Calculated properties

ordered Rb₀.₅Na₀.₅TlTe₂ (#97) by r2SCAN+rVV10 → net magnetization 0.00 Bohr magnetons per atom
magnesia, under 1.5 GPa by r2SCAN+D4 → harmonic mean of the directional hole effective masses 0.896 m_0
Ta₃Co₂B₃Te (#12) by r2SCAN+rVV10 → net magnetization 0.00 Bohr magnetons per atom
antifluorite Mg2Ge (Fm-3m) by PBEsol → v_L (polycrystal) 5.947 km/s, v_t (polycrystal) 3.721 km/s, Debye temperature derived from elastic moduli 439.3 K [measured: Debye temperature = 492 K (from elastic constants measured by sound velocities at 80-300 K)]
RbBiO2 (R-3m) by r²SCAN → clamped-ion permittivity ε_∞ computed with the r2SCAN functional 5.02
tantalum dioxychloride (#62) by r2SCAN+rVV10 → net magnetization 0.00 Bohr magnetons per atom
antifluorite magnesium silicide by PBEsol → v_L (polycrystal) 7.695 km/s, v_t (polycrystal) 4.826 km/s, Debye temperature derived from elastic moduli 572.7 K [measured: Debye temperature = 398 K]
Ti₂RuIr (#225) by linear response in LDA → Stoner factor (maximum value) 0.53